* Ta6VRu5 [Cmmm]: r²SCAN calculated E<sub>g</sub> 0.00 eV
* β-gallium(III) selenide: HSEsol calculated E<sub>g</sub> 2.10 eV; vs experiment: band gap 1.96 eV (β, 300 K, indirect, electroabsorption)
* W<sub>2</sub>ScCuO<sub>8</sub> [C2/c]: HSE06 calculated E<sub>g</sub> 1.88 eV
* Ce<sub>3</sub>LiNa<sub>4</sub>O<sub>8</sub> [R-3m]: HSE06 calculated E<sub>g</sub> 0.29 eV
* Co(NH<sub>3</sub>)<sub>3</sub>(CN)<sub>3</sub> [R-3]: HSE06 calculated E<sub>g</sub> 5.96 eV
* Zn2SiO4 [I-42d]: DD-r²SCANH calculated E<sub>g</sub> 6.41 eV; vs experiment: Zn2SiO4 (willemite, R-3): band gap 5.4 eV
* PtTe2 [P63mc], sheet, 4 layers: r²SCAN+rVV10 calculated E<sub>g</sub> 0.00 eV; vs experiment: PtTe2 (1T monolayer, P-3m1): band gap 0.51 eV (monolayer, film, scanning tunneling spectroscopy)
* ZnMoN2 [P63mc]: HSE06 calculated E<sub>g</sub> 0.55 eV